We ran r2SCAN+rVV10 on C8H16Cl2N2OPtS (P-1, #2) and found that its Vzz at the O nucleus is 15.1 ×10²¹ V/m², its EFG asymmetry (O) is 0.04, its O quadrupolar coupling constant CQ (absolute value) is 9.34 MHz, its highest nuclear quadrupole resonance frequency of oxygen is 2.80 MHz, its Vzz at the S nucleus is -7.94 ×10²¹ V/m² and its EFG asymmetry (S) is 0.60.

We ran r2SCAN+rVV10 on Cs2NbOCl5 (I4mm, #107) and found that its splitting of the top two valence bands is 0.00 eV.

We ran DFT-r2SCAN on HfTi4Os (C2/m, #12) and found that its (ρλ)_max (worst transport axis) is 23.9 ×10⁻¹⁶ Ω m².

We ran DFT-r2SCAN on BaCuGa (P4/nmm) (remark: doubtful: it relaxed to a cell whose proportions differ from the given one's by over 8%) and found that its lowest zone-centre optic mode frequency (negative when imaginary) is -29.42 cm-1.

We ran DFT-r2SCAN on Ru3Ag2NiAl2 (P4/mmm) (on the lattice of Ru3Ir2NiAl2) (remark: doubtful: the run may have ended in a false, metastable or unconverged electronic or spin state) and found that its magnetic moment is 0.3 μ_B/atom.

When Sr3Au4Al4 (I-43m, #217) is calculated with DFT-r2SCAN, the real part ε1 of the complex permittivity for 633 nm light is -6.0 and the imaginary part of the dielectric constant at a wavelength of 633 nm is 18.

We ran optB88-vdW on ZrNbN2 (P4/mmm, #123) (+1.12% shear strain between [110] and [001]) (remark: without LO-TO splitting) and found that its highest Γ-point phonon frequency is 500 cm-1.

We ran DFT-HSE06 on I-42d ZnSnAs2(110) on P-4m2 InGaAs2(112) [zincblende (110)], fit 2 (remark: not checked against measurements) and found that its valence band offset of ZnSnAs2 with respect to InGaAs2 is 0.01 eV and its conduction band offset of ZnSnAs2 with respect to InGaAs2 is 0.09 eV.

When a random alloy of GaP0.109As0.891 (F-43m) is calculated with DFT-r2SCAN, the heat of mixing is 2.3 meV/atom, the ΔH_mix/[x(1 − x)] is 0.048 eV per shared site, the D_calc is 5.17 g/cc and the unit-cell volume increase over the Vegard value is 0.0 %.

We ran DFT-r2SCAN on SrAg3Ga9 (C2/m, #12) and found that its reflectance at 450 nm is 75 %, its reflectance at 550 nm is 76 %, its reflectance at 633 nm is 77 % and its reflectance at 650 nm is 77 %.

We ran HSE06, corrected for spin-orbit coupling on D022 TaPd3 (I4/mmm) and found that its E_f is -0.6 eV per atom. When it is measured, the formation enthalpy is -144.4 kJ/mol, or -0.3742 eV/atom (direct synthesis calorimetry at 1473 K).

When Ca3Zn2Ge4 (C2/m, #12) is calculated with DFT-r2SCAN, the density of states within about 0.2 eV of the Fermi energy is 0.182 states/eV per atom.

When MgAl2Te4 (I-42m, #121) is calculated with r2SCAN+rVV10, the vibrational free energy F_vib at T = 50 K is 30 meV/atom, the vibrational free energy F_vib at T = 100 K is 25 meV/atom, the vibrational free energy F_vib at T = 200 K is 2 meV/atom, the vibrational free energy F_vib at T = 298 K is -32 meV/atom, the vibrational free energy F_vib at T = 600 K is -176 meV/atom and the vibrational free energy F_vib at T = 1000 K is -428 meV/atom.

We ran DFT-PBEsol on Mo3Pd2N(001) (P4132, #213) (5.1 Å film) and found that its electron work function is 4.5 eV.

We ran DFT-HSE06 on 2H-VTe2 (on the lattice of MoTe2) and found that its maximum local spin moment is 1.413 Bohr magnetons.

We ran r2SCAN+rVV10 on AcBr3 (P63/m, #176) (at 300 K) and found that its phonon thermal conductivity (κph) is 1.6 W/(m·K), its lattice thermal conductivity without isotope scattering is 1.6 W/(m·K), its κL at 100 nm grain size is 1.3 W/(m·K), its lattice thermal diffusivity is 1.3 mm²/s, its volumetric heat capacity at constant volume is 1.22 MJ/(m³ K) and its heat-capacity-weighted anharmonic phonon linewidth as a percentage of frequency is 1.9.

We ran DFT-r2SCAN on Co2Ni6Cu2H5 (Cmmm) (remark: the magnetic order is undecided) and found that its maximum magnetic moment on an individual atom is 1.93 Bohr magnetons, its μ_0M_s is 0.00 T, its Fermi-level spin polarization magnitude is 0.00 % and its energy by which FM order is favored over the best competing order is -1 meV per magnetic atom.

When rhombohedral Ni3C (-1% biaxial strain in the (10-10) plane) is calculated with PET-OMAD-S (machine-learned potential) (remark: without LO-TO splitting), the highest Γ-point phonon frequency is 719 cm-1.

We ran r2SCAN+rVV10 on Cu3NbS4(110) deposited on CuGaS2(110) and found that its closest atomic contact across the interface is 2.18 Å.

When SbI (C2/m) is calculated with DFT-HSE06, the calculated energy gap is 1.5 eV.

We ran DFT-r2SCAN on CuZnP (R3m) and found that its compression modulus is 90 GPa.

When HfSi in contact with a-HfSiO4 is calculated with r2SCAN with HSE06 band edges (remark: a learned potential made the glass; doubtful), the hole Schottky barrier is 4.781 eV.

When ScHfFe2 (Fm-3m, #225) is calculated with DFT-r2SCAN, the mean atomic volume is 16 Å³ per atom.

When YbGa2Al2 (I4/mmm, #139) is calculated with DFT-r2SCAN, the Vzz at the Ga nucleus is 0.47 ×10²¹ V/m², the EFG asymmetry (Ga) is 0.00, the Ga quadrupolar coupling constant CQ (absolute value) is 1.96 MHz, the highest nuclear quadrupole resonance frequency of gallium is 0.979 MHz, the Vzz at the Al nucleus is -1.17 ×10²¹ V/m² and the EFG asymmetry (Al) is 0.00.